First-principles data

Crystal	Space group	Functional	Volume V at T = 300 K [Å^3/atom]	Density ρ at T = 300 K [g/cm3]	B_static [GPa]	K(T = 0 K) [GPa]	K(T = 300 K) [GPa]	Isobaric heat capacity at 300 K [J/(mol K)]	experimental value
Mg3Mo2Al18	Fd-3m	r2SCAN	17.03	3.18	98	96	93	529	-
Sr2TaN3	C2/c	r2SCAN	17.98	6.13	75	73	70	123.0	volume 17.68 Å³/atom (diffraction)
MnCu3	Pm-3m	r2SCAN	12.59	8.10	136	132	127	98.4	-
tungsten sulfoselenide (WSeS)	P-6m2	r²SCAN+rVV10	19.49	8.38	40	39	37	66.6	-